Computed values

hexagonal TiAgGa<sub>2</sub> [No. 187] by PET-OMat-S (machine-learned potential) => V/N 16.8 Å³/atom
zinc-blende SnSi by DFT (PBEsol) => bulk modulus K 61 GPa
tetragonal BaAg<sub>2</sub>Sn<sub>2</sub> [No. 139], element: Ba by PBEsol, harmonic => PBEsol frequency of the lowest zone-center optical mode (imaginary given as negative) -5 cm-1, PBEsol wavenumber of the highest mode at q = 0 with no LO-TO correction 157 cm-1, min ω<sub>ph</sub>(q) over cell-doubling q (PBEsol, < 0 if imaginary) -6 cm-1, ω<sub>max</sub> (PBEsol phonons) 169 cm-1
LiNdSn2 [Cmcm] by DFT (r2SCAN) => volumetric mass density 6.63 g/cc, decomposition energy ΔE<sub>d</sub> (compound minus competing phases) 28 meV per atom, density of states at the Fermi energy 0.28 per eV per atom
rock-salt ScAs [Fm-3m], -2% biaxial strain in the (001) plane by DFT (r2SCAN) => DOS near E<sub>F</sub> (about ±0.2 eV) 0.109 states/eV per atom, direction-averaged Drude plasma frequency 2.757 eV, in-plane Drude plasma frequency 2.795 eV, c-axis Drude plasma frequency 2.679 eV, (ρλ)_avg over directions 48.90 10⁻¹⁶ Ω m², basal-plane ρλ 47.84 10⁻¹⁶ Ω m²
orthorhombic MgNiF<sub>4</sub> [No. 65] by r2SCAN+U => volumetric mass density 4.00 g/cc, decomposition energy ΔE<sub>d</sub> (compound minus competing phases) 3 meV per atom
beta-cristobalite SiO<sub>2</sub> [No. 122], under biaxial strain of +1.5% in the (001) plane by DFT (r2SCAN) => V/N 15.4 Å³/atom [experiment: unstrained SiO2 (P3221): volume 12.55 Å³/atom (diffraction)]
hexagonal KO [No. 189] by DFT (PBEsol) => static dielectric constant κ 6.9
orthorhombic VP<sub>2</sub>O<sub>7</sub> [No. 43] by r2SCAN+rVV10 => volumetric mass density 2.99 g/cc, decomposition energy ΔE<sub>d</sub> (compound minus competing phases) 28 meV per atom, cohesive energy 5.63 eV atom⁻¹
orthorhombic Pt<sub>2</sub>TeIBr [No. 44] by r2SCAN+D4 => heat of formation -0.28 eV atom⁻¹
PdTeS [P-1] by r2SCAN+rVV10 => heat of formation -0.29 eV atom⁻¹
1.9 nm HfO<sub>2</sub> film on 0.7 nm SiO<sub>2</sub> with a top electrode of TiC, 3 N in the oxygen atomic layer and 4 Al in the contact layer by PBEsol rigid separation => work of separation 6.13 J/m²
hexagonal ScAuGa [No. 186] by DFT (PBEsol) => heat of formation -0.78 eV atom⁻¹
monoclinic Li<sub>3</sub>MgNpO<sub>6</sub> [No. 5] by DFT (r2SCAN) => heat of formation -2.55 eV atom⁻¹
monoclinic Ga<sub>4</sub>Se<sub>3</sub>S [No. 6] by vdW-DF-cx => net magnetic moment μ 0.00 Bohr magnetons per atom
tetragonal AlBAs<sub>2</sub> [No. 115] by PET-OMat-S+D3(BJ) (machine-learned potential) => V/N 18.0 Å³/atom
monoclinic KAgF<sub>5</sub> [No. 4] by DFT (r2SCAN) => volumetric mass density 3.86 g/cc, decomposition energy ΔE<sub>d</sub> (compound minus competing phases) 32 meV per atom, cohesive energy 2.81 eV atom⁻¹
rhombohedral YScIn<sub>2</sub>N<sub>4</sub> [No. 166], -4.5% [11-20] uniaxial strain by DFT (r2SCAN) => softest optical mode frequency at q = 0 (negative if unstable) 78.31 cm-1, direction-averaged optical dielectric constant 7.940, mean long-wavelength refractive index 2.818
Ga2AlP3 [P3m1] by DFT (PBEsol) => hole eff. mass (directional harmonic avg.) 0.242 m0, polycrystalline shear modulus in the Voigt-Reuss-Hill approximation 50.38 GPa, E<sub>VRH</sub> 126.3 GPa, stiffness matrix element C11 161.9 GPa, stiffness matrix element C12 52.20 GPa
trigonal AlBPSb [No. 156] by PBEsol on HSE06 bands + spin-orbit coupling => μ<sub>n</sub> (directional avg., T = 300 K) 634.4 cm²/(V s), 300 K electron mobility parallel to the basal plane 565.5 cm²/(V s), c-axis electron mobility at 300 K 772.0 cm²/(V s), electron mobility μ<sub>e</sub> in the loading direction at T = 300 K 772.0 cm²/(V s), electron mobility μ<sub>e</sub> at 300 K averaged over directions normal to the stress axis 565.5 cm²/(V s), μ<sub>p</sub> at 300 K (isotropic average) 1153 cm²/(V s)
2H-SnS<sub>2</sub>, (0001) in-plane biaxial strain of -1.5%, no out-of-plane cell relaxation by LDA (VWN) => calculated electronic band gap 1.07 eV [experiment: unstrained SnS2 (2H, P-3m1): band gap 2.2 eV (indirect)]
GaAs, +2.25% [110]/[001] shear strain by DFT (PBEsol) (remark: doubtful: the gap is so narrow that the bands may be inverted) => electron effective mass 0.02 m0 [experiment: unstrained GaAs (zincblende, F-43m): electron mass 0.068 m_e (300 K)]
trigonal ZrTaCN [No. 156] by DFT (r2SCAN) (remark: without LO-TO splitting) => ω<sub>max</sub>(Γ) 710 cm-1
orthorhombic KGe<sub>2</sub>N<sub>3</sub> [No. 36] by DFT (r2SCAN) => volumetric mass density 4.80 g/cc, decomposition energy ΔE<sub>d</sub> (compound minus competing phases) -69 meV per atom, cohesive energy 4.09 eV atom⁻¹
hexagonal BaSn<sub>5</sub> (11-20) [No. 191], 5.3 Å thick by DFT-LDA (remark: doubtful) => DOS near E<sub>F</sub> (about ±0.2 eV) 0.356 states/eV per atom
rhombohedral LiMgF<sub>3</sub> [No. 148] by DFT (PBEsol) => V/N 10.2 Å³/atom
monoclinic NaTl<sub>3</sub> [No. 10] by DFT (r2SCAN) => volumetric mass density 9.15 g/cc, decomposition energy ΔE<sub>d</sub> (compound minus competing phases) 17 meV per atom, cohesive energy 1.91 eV atom⁻¹, density of states at the Fermi energy 0.36 per eV per atom
monoclinic W<sub>3</sub>MoS<sub>6</sub>Se<sub>2</sub> [No. 8], sheet, 1L nanosheet by MACE-MPA-0+D3(BJ) (machine-learned potential) => energy of cleavage 0.51 J/m²
tetragonal MoReAl<sub>2</sub>Ge<sub>2</sub> [No. 99] by PBEsol with the coupling to phonons => γ 5.15 mJ/(mol K²)
orthorhombic NaZr<sub>2</sub>TiN<sub>4</sub> [No. 65] by PBEsol, at 300 K with vibrations => vibrationally corrected PBEsol equilibrium volume at 300 K 11.33 Å³/atom
orthorhombic ThPtIn<sub>2</sub> [No. 63] by DFT (r2SCAN) => V/N 23.0 Å³/atom
HfCu2Zn [Fm-3m] by DFT (r2SCAN) => V/N 14.3 Å³/atom